[DFT-r2SCAN] w-aluminum nitride, complex of beryllium substituting for aluminum and beryllium substituting for aluminum (Be(Al)–Be(Al)): lowest total energy found for defects 4.37 Å apart minus that of the nearest pair in the -2 charge state = -0.23 eV
[DFT-r2SCAN] monoclinic LuSeO₃F (P2₁/m), bromine substituting for oxygen (Br(O)) (3-fold site), on 1 of 12 sublattice sites (remark: doubtful: differences from other cells or methods may come from unequal k-meshes, smearings or other settings): largest atomic spin magnetic moment = 0.203 μB
[DFT-r2SCAN] monoclinic K₂LaPuO₄ (P2/m): Pu spin moment magnitude (with SOC) = 4.20 μB
[DFT-r2SCAN] triclinic Sr₂La₂MgTi₃O₁₂ (P1): incompressibility K = 157 GPa
[DFT-r2SCAN] MgRhGa (P-62m): average volume per atom = 16.2 A^3/atom
[DFT-r2SCAN] orthorhombic ordered K₂CdSn₀.₅Ge₀.₅ (Amm2): energy above hull (E_hull) = 2 meV atom⁻¹, crystal binding energy relative to isolated atoms = 1.84 eV per atom, theoretical density = 3.32 g/cc, spin-orbit-corrected formation energy per atom = -0.251 eV per atom
[DFT-PBEsol] hexagonal CeCuGe (P6₃/mmc): average volume per atom = 19.6 A^3/atom [observed: volume 21.15 Å³/atom (diffraction)]
[DFT-r2SCAN] orthorhombic La₅NiSn₂ (Pbam): 400–700 nm absorption cross section per volume of a sphere in water in the small-particle limit = 18 μm²/μm³, 700–1350 nm absorption cross section per volume of a sphere in water in the small-particle limit = 5.7 μm²/μm³
[DFT-r2SCAN] cubic Ag₃Zn₄F₁₂ (Im3̄): Curie temperature TC = 4.5 K, mean-field ordering temperature = 5.0 K, Weiss temperature = 5.0 K, spin-wave bandwidth = 10 meV
[SevenNet-l3i5 (machine-learned potential)] monoclinic SrAg₇Zn₅ (C2), gallium substituting for zinc (Ga(Zn)) (next to 6 Ag and 4 Zn), on 1 of 10 sublattice sites: substitution energy = -0.04 eV
[DFT-r2SCAN] cubic Li₂PtIn (F4̄3m), (111)-oriented surface, a half-occupied layer of Li termination above In: WF = 3.50 eV
[DFT-HSE06] majindeite (Mg₂Mo₃O₈), magnesium interstitial (Mgᵢ) (remark: further charges may be stable): (+/2+) thermodynamic transition level above the valence band edge = 1.20 eV, (+/2+) thermodynamic transition level below the conduction band edge = 0.70 eV